MgNiCo5O12 (space group P1) was studied in r2SCAN+U+rVV10, where its mean net atomic charge of Mg from Bader analysis equals 1.77 e, its mean net atomic charge of Ni from Bader analysis equals 1.49 e, its mean net atomic charge of Co from Bader analysis equals 1.61 e and its mean net atomic charge of O from Bader analysis equals -0.94 e.

CsPaIrO6 (space group Imma, #74) was studied in r2SCAN shifted to the HSE06 gap, where its calculated onset energy in excess of the band gap Eg equals 0.31 eV, its absorption threshold for vertical transitions at α = 10 μm⁻¹ equals 1.86 eV and its ideal solar cell efficiency η (thickness L = 0.5 μm, direct absorption) equals 23.5 %.

an orthorhombic Ir2Si(001)/orthorhombic Y3Ge4(001) stack was studied in r2SCAN+rVV10, where its interface separation energy equals 3.62 J/m², its shortest nearest-neighbor distance across the interface equals 2.44 Å and its work function of Ir2Si minus that of Y3Ge4 equals 2.23 eV.

Ga4Al3N3As4 (space group Imm2, #44) (+3% isotropic strain within the (010) plane) was studied in r²SCAN, where its total energy per atom referenced to zero strain equals 19.55 meV/atom and its average in-plane stress (σxx + σyy)/2 (tensile > 0) equals 5.928 GPa.

Within r2SCAN+rVV10, Ba2PdPt3Bi4 (space group P-4m2) is found to have a resistivity × MFP, worst axis of 67.2 ×10⁻¹⁶ Ω m².

rock-salt HfC (space group Fm-3m, #225) was studied in PET-OMAD-S (machine-learned potential), where its Voigt–Reuss–Hill shear modulus equals 160.0 GPa, its Hill Young's modulus EH equals 388.8 GPa, its elastic stiffness c11 equals 513.5 GPa, its elastic stiffness c12 equals 84.03 GPa, its elastic stiffness c44 equals 131.2 GPa and its VRH Poisson's ratio equals 0.215. As measured, it has a shear modulus of 179 GPa (ceramic, 298 K, self-bonded sintered compact), a Young's modulus of 461 GPa (room-temperature experiment of Brown et al. 1966), a C11 of 500 GPa (B1 NaCl, 298 K), a C12 of 114 GPa (B1 NaCl, 298 K), a C44 of 180 GPa (B1 NaCl, 298 K) and a Poisson's ratio of 0.17 (298 K, approximate value).

Within r²SCAN, NaFe4Sb12 skutterudite is found to have an abs(m_spin) on Fe (SOC) of 1.64 μB.

Holes in Zr(PO4)F (space group C2/c) was studied in HSE06 + spin-orbit coupling (remark: The holes are so heavy that they may hop rather than move in bands, which the calculation assumes), where its Seebeck coefficient (1e+18 cm⁻³ doping, 900 K) equals 873 uV/K, its Seebeck coefficient (1e+19 cm⁻³ doping, 900 K) equals 674 uV/K, its Seebeck coefficient (1e+20 cm⁻³ doping, 900 K) equals 476 uV/K and its Seebeck coefficient (1e+21 cm⁻³ doping, 900 K) equals 278 uV/K.